Computed values

CrSn2TaO8 in Immm / HSE06 / theoretical bandgap: 3.24 eV
TlVSbCl6 in P312 / HSE06 / theoretical bandgap: 3.00 eV
Ag2Mo3Te3O16 in C2 / r2SCAN / theoretical bandgap: 2.18 eV [observed: band gap = 2.85 eV]
K9Sm3Si12O32F2 in P-1 / HSE06 (remark: 4f levels left out) / theoretical bandgap: 6.33 eV
HgCdBr3 in C2/m / r²SCAN+rVV10 / theoretical bandgap: 2.85 eV
Ce4TiO4Te4 in C2/m / HSE06 / theoretical bandgap: 0.41 eV
Sc3NiIr2 in Cmmm / r2SCAN / theoretical bandgap: 0.00 eV
Cs2GaTiBr6 in Immm / HSE06 / theoretical bandgap: 2.40 eV
Li3Ca2IrO6 in C2/m / HSE06 / theoretical bandgap: 1.75 eV
wurtzite ZnTe / HISS / theoretical bandgap: 2.64 eV [observed: ZnTe (P63mc): band gap = 2.3 eV (nanostructure, micro-photoluminescence of single nanowires at room temperature)]
Cd5HgS3Te3 in Cm / LDA (remark: doubtful: the gap is so narrow that the bands may be crossed or inverted) / theoretical bandgap: 0.05 eV
CaPtAg in Cmcm / r2SCAN / theoretical bandgap: 0.00 eV
alpha-Cd3As2 in I41/acd / r²SCAN+D3 / theoretical bandgap: 0.00 eV [observed: optical gap = 0.2 eV (5 K, infrared reflectivity)]
Sr2AgAu in Amm2 / r2SCAN / theoretical bandgap: 0.00 eV
BiSbO3 in C2/c / HSE06 / theoretical bandgap: 3.07 eV
Al4InP3Se3 in Pmm2, on the lattice of Al4GaP3Se3 / PBEsol / theoretical bandgap: 0.96 eV
Hg2MgSTe2 in I-4m2, -1% biaxial strain in the (110) plane / GAM / theoretical bandgap: 0.19 eV
Cd3Hg2Se5 in Imm2 / evGW@r²SCAN / theoretical bandgap: 0.53 eV
Na4NiF6 in R-3c / HSE06 / theoretical bandgap: 6.44 eV
WTiSi3C5 in P3m1 / HSE06 / theoretical bandgap: 0.00 eV
Tl2CdSnSe4 in I-42m, on the r2SCAN+rVV10 structure / G0W0 from HSE06 / theoretical bandgap: 1.65 eV [observed: band gap = 1.32 eV (300 K, optical absorption)]
AgBSe2 in I-42d / vdW-DF-C09 / theoretical bandgap: 1.89 eV
CaAu6Zn2 in P6/mmm / HSE06 / theoretical bandgap: 0.00 eV
CsGdHgSe3 in Cmcm / r2SCAN / theoretical bandgap: 1.74 eV [observed: band gap = 2.54 eV (orthorhombic, single crystal, (010) face)]